formula & space group & system & measured & method & result \\
\hline
NaSb$_5$Te$_8$ & P2/m & - & - & HSE06 & calculated smallest valence-to-conduction band separation at the same k-point 0.55 eV \\
K$_2$O$_6$TaW & Fm$\bar{3}$m & - & - & r2SCAN+U & net spin moment 0.00 μB/atom \\
wurtzite AsGa & - & ε$_{biax}$ = -0.5% in the (11$\bar{2}$0) plane & unstrained AsGa (F-43m): volume = 22.59 Å³/atom (diffraction) & bond-order (force field) & average volume per atom 22.6 Å³ per atom \\
TbRh4B4 & P42/nmc & - & - & r2SCAN & resistivity–mean free path product along the worst axis 17.7 ×10⁻¹⁶ Ω m² \\
O$_6$P$_4$ & P2$_1$/m & - & formation enthalpy = -1640 kJ/mol, or -1.7 eV/atom (298 K, relative to white phosphorus) & r2SCAN+rVV10 & formation enthalpy -1.63 eV atom⁻¹ \\
GaInSe$_3$ & Cc & - & - & r2SCAN+rVV10 shifted to the HSE06 gap & index of refraction at 589 nm for light polarized 29° from the c-axis 2.93; n$_b$(589 nm) 2.96; index of refraction at 589 nm along a principal axis tilted 50° from a 3.06 \\
Ba$_3$Mg$_2$Zn(101) surface & P4/mmm & thickness t = 11.7 Å & - & PBEsol & vacuum work function 2.65 eV \\
ZnGa2Te2S2 & P1 & holes & - & r2SCAN + SOC & S at carrier concentration 1e+18 cm⁻³ and T = 900 K 692 μV K⁻¹; S at carrier concentration 1e+19 cm⁻³ and T = 900 K 494 μV K⁻¹; S at carrier concentration 1e+20 cm⁻³ and T = 900 K 300 μV K⁻¹; S at carrier concentration 1e+21 cm⁻³ and T = 900 K 134 μV K⁻¹ \\